| Formula | Symmetry | Case | Method | Remark | εs | experiment |
|---|---|---|---|---|---|---|
| Cu3Sr2O5 | Cmmm | - | PBEsol+U | - | 15 | - |
| trigonal silver fulminate (AgNCO) | R-3 | at p = 4 GPa | r2SCAN | - | 6 | - |
| Be4Se3O | P-43m | under uniaxial strain of +1% in the [110] direction | N12 | - | 8 | - |
| InBiBa4O8 | Cmmm | - | r2SCAN | has imaginary modes | 24 | - |
| ScSbTe3 | Pnma | - | r2SCAN and r2SCAN+rVV10 | - | 27 | - |
| LiBaSb | P63/mmc | - | r2SCAN and r2SCAN+rVV10 | - | 19 | - |
| Zn2Cd2Mg2Se5S | C2 | - | PBEsol | doubtful | 9 | - |
| 3R-zirconium dichloride | - | - | r2SCAN and r2SCAN+rVV10 | - | 9 | - |
| GaInLa2O6 | R-3 | - | PBEsol | - | 53 | - |
| LiGeBO4 | I-4 | - | r2SCAN | - | 6 | static permittivity = 6.28 (polycrystal, 97% dense, Hakki-Coleman microwave resonator) |
| ordered Ga1.75Al0.25O3 | P-1 | - | r2SCAN | - | 11 | - |
| 3C-SiC | F-43m | - | r2SCAN+rVV10 | - | 10 | static permittivity = 9.72 (cubic, 298 K, infrared) |
| LaAu2S4O16 | C2/m | - | r2SCAN and HSE06 | - | 7 | - |
| In4S4TeSe | Imm2 | under +3% shear between [010] and [001] | r2SCAN | - | 8 | - |
| Ga2(SeO4)3 (gallium selenate) | R-3 | - | r2SCAN | - | 7 | - |
| CaTa2O6 (calcium metatantalate) | C2/m | - | r2SCAN | - | 13 | CaTa2O6 (phase not stated): static permittivity = 21.2 (microwave dielectric ceramic) |